Computed values

Compound & Symmetry & Case & expt. & Functional & Result \\
\hline
Ba$_{12}$RhPt$_5$ & C2/m & - & - & r2SCAN+rVV10 & elastic constant (C46) -2.1 GPa \\
NH4H2PO2 & Cmme & - & density = 1.634 g/cm³ (298 K) & r2SCAN+rVV10 & energy above hull 21 meV/atom; cohesive energy 3.67 eV/atom; density 1.71 g/cm³ \\
In2Te5(I) & Cc & at 300 K & In2Te5 (C2/c): thermal conductivity = 0.411 W/(m K) (along c, 300 K, less the electrons' part, PPMS two-probe thermal transport) & r2SCAN+rVV10 & lattice thermal conductivity 1.4 W/(m K); isotopically pure lattice thermal conductivity 1.4 W/(m K); lattice thermal conductivity in 100 nm grains 1.1 W/(m K); lattice thermal diffusivity 1.2 mm²/s; isochoric heat capacity 1.15 MJ/(m³ K); heat capacity weighted anharmonic linewidth percent of frequency 2.0 \\
BiMgIrO$_6$ & P-31c & - & - & DFT (r2SCAN) & mean on site force constant (Bi) 304 N/m; mean on site force constant (Mg) 90 N/m; mean on site force constant (Ir) 764 N/m; mean on site force constant (O) 200 N/m \\